Simulation summary

- Ni3Sn4 (C2/m): r2SCAN zero-point volume expansion 0.45 % of volume, V(300 K) 17.98 Å3/atom, density ρ at T = 300 K 8.59 g/cc, static bulk modulus B_0 111 GPa, B(0 K) 109 GPa, B(300 K) 104 GPa; vs experiment: volume 17.86 Å³/atom (diffraction), density 8.65 g/cm³ (298 K)
- ordered Zr0.125Ti0.875N (Fm-3m, cubic): r2SCAN zero-point volume expansion 0.74 % of volume, V(300 K) 9.94 Å3/atom, density ρ at T = 300 K 5.62 g/cc, static bulk modulus B_0 287 GPa, B(0 K) 280 GPa, B(300 K) 276 GPa
- Co2FeSi (Fm-3m): r2SCAN zero-point volume expansion 0.53 % of volume, V(300 K) 11.08 Å3/atom, density ρ at T = 300 K 7.56 g/cc, static bulk modulus B_0 225 GPa, B(0 K) 221 GPa, B(300 K) 218 GPa
- AlCr3B4 (Pmmm, orthorhombic): r2SCAN zero-point volume expansion 0.94 % of volume, V(300 K) 8.83 Å3/atom, density ρ at T = 300 K 5.31 g/cc, static bulk modulus B_0 219 GPa, B(0 K) 210 GPa, B(300 K) 208 GPa; vs experiment: volume 8.83 Å³/atom (diffraction)